First-principles data

ZnO / HSE06 hybrid DFT / characteristic Debye temperature Θ: 422 K [experiment: Debye temperature 440 K (calorimetric, adiabatic calorimetry below 20 K)]
Ti3AlC2 (P63/mmc) / HSEsol / characteristic Debye temperature Θ: 839 K [experiment: Debye temperature 765 K (312 MAX phase, calorimetric)]